Computed values

Crystal, Space group, Case, Functional, Result, observed
tetragonal V₄CrNi, P4/mmm, -, DFT-r2SCAN, ΔE_hull 84 meV per atom; crystal binding energy relative to isolated atoms 4.50 eV/atom; density of states at the Fermi level 0.91 per eV per atom; band value of the electronic specific heat coefficient 12.84 mJ/(mol K²); ρ_calc 6.92 g/cm³, -
hexagonal Ti₂W₂AlC₃, P6₃/mmc, -, "r2SCAN, harmonic", "upper-to-lower edge frequency ratio of the lowest phonon band gap (r2SCAN, 1 if no gap) 1.29; E_ZPE (r2SCAN) 72.0 meV per atom; vib. entropy (298 K, r2SCAN) 144.8 J/(mol K)", -
trigonal Ti₂VSSe₅, P3m1, -, PBEsol+DMFT, Sommerfeld constant 29.466 mJ/(mol K²), -
orthorhombic Ti₃As₂, Pnma, -, DFT-r2SCAN, ΔE_hull 0.0 meV per atom; crystal binding energy relative to isolated atoms 4.98 eV/atom; density of states at the Fermi level 0.48 per eV per atom; band value of the electronic specific heat coefficient 5.70 mJ/(mol K²); ρ_calc 5.89 g/cm³, -
tetragonal LaCoGe₃, I4mm, -, DFT-r2SCAN, electron-phonon coupling strength 0.27; share of the total EPC constant due to the three lowest-frequency phonon branches 20 %; superconducting Tc 0.00 K; Tc^aniso 0.00 K; electronic heat capacity coefficient renormalised by electron-phonon coupling 5.2 mJ/(K² mol of formula units); total density of states at EF (spin up + spin down) 0.35 per eV per atom, Sommerfeld coefficient 4.4 mJ/(mol K²)
orthorhombic Ca₄Ni₁₃C₄, Cmmm, -, DFT-r2SCAN, ΔE_hull 17 meV per atom; crystal binding energy relative to isolated atoms 4.86 eV/atom; density of states at the Fermi level 0.53 per eV per atom; band value of the electronic specific heat coefficient 26.2 mJ/(mol K²); ρ_calc 6.04 g/cm³, -
orthorhombic TbReCo, Imma, -, "PBEsol, quasi-harmonic to first order, at constant pressure, with the electrons' part, if any", heat capacity at constant pressure at 300 K by PBEsol 75.0 J/(mol K), -
K-dawsonite (potassium aluminum hydroxycarbonate) (KAl(CO3)(OH)2), -, -, DFT-r2SCAN, molar heat capacity at constant volume at 50 K 24 J/(mol K); molar heat capacity at constant volume at 100 K 58 J/(mol K); molar heat capacity at constant volume at 200 K 107 J/(mol K); molar heat capacity at constant volume at 298 K 141 J/(mol K); molar heat capacity at constant volume at 600 K 194 J/(mol K); molar heat capacity at constant volume at 1000 K 219 J/(mol K), -
hexagonal Ti₂PdAuAl₂, P-6m2, -, DFT-r2SCAN, ΔE_hull 33 meV per atom; crystal binding energy relative to isolated atoms 4.63 eV/atom; density of states at the Fermi level 0.44 per eV per atom; band value of the electronic specific heat coefficient 6.18 mJ/(mol K²); ρ_calc 7.87 g/cm³; DFT+SOC formation energy -0.638 eV/atom, -
tetragonal Zr₃TiRh₂, P4/mmm, -, DFT-r2SCAN, ΔE_hull 65 meV per atom; crystal binding energy relative to isolated atoms 6.00 eV/atom; density of states at the Fermi level 0.72 per eV per atom; band value of the electronic specific heat coefficient 10.20 mJ/(mol K²); ρ_calc 7.88 g/cm³, -
tetragonal Ti₄Ir₅Ga, P4/mmm, -, DFT-r2SCAN, ΔE_hull 53 meV per atom; crystal binding energy relative to isolated atoms 6.59 eV/atom; density of states at the Fermi level 0.72 per eV per atom; band value of the electronic specific heat coefficient 17.1 mJ/(mol K²); ρ_calc 13.84 g/cm³; DFT+SOC formation energy -0.858 eV/atom, -
triclinic CsPb₂NiCl₈, P-1, -, r2SCAN+U+rVV10, ΔE_hull 99 meV per atom; density of states at the Fermi level 0.40 per eV per atom; band value of the electronic specific heat coefficient 11.3 mJ/(mol K²); ρ_calc 4.43 g/cm³; DFT+SOC formation energy -1.235 eV/atom, -
orthorhombic CuCr₂WO₈, Cmmm, -, r2SCAN+U, ΔE_hull 54 meV per atom; density of states at the Fermi level 0.41 per eV per atom; band value of the electronic specific heat coefficient 11.5 mJ/(mol K²); ρ_calc 6.55 g/cm³; N(EF) with SOC 0.41 per eV per atom, -
cubic stannous tungstate (SnWO4), P2₁3, -, DFT-r2SCAN, 50 K vibrational entropy 25.2 J/(mol K); 100 K vibrational entropy 61.8 J/(mol K); 200 K vibrational entropy 121.2 J/(mol K); 298 K vibrational entropy 164.4 J/(mol K); 600 K vibrational entropy 254.4 J/(mol K); 1000 K vibrational entropy 326.4 J/(mol K), SnWO4 (phase not stated): standard entropy 151 J/(mol K) (298 K)
monoclinic La₆Ge₂Te₃S, C2/m, -, r2SCAN+rVV10, ΔE_hull 17 meV per atom; crystal binding energy relative to isolated atoms 5.40 eV/atom; density of states at the Fermi level 0.37 per eV per atom; band value of the electronic specific heat coefficient 10.6 mJ/(mol K²); ρ_calc 6.14 g/cm³; DFT+SOC formation energy -1.729 eV/atom, -
WC-type molybdenum mononitride (MoN), P-6m2, "[11-20], [0001] shear strain component = +2.4%", PBEsol+DMFT, Sommerfeld constant 3.040 mJ/(mol K²), -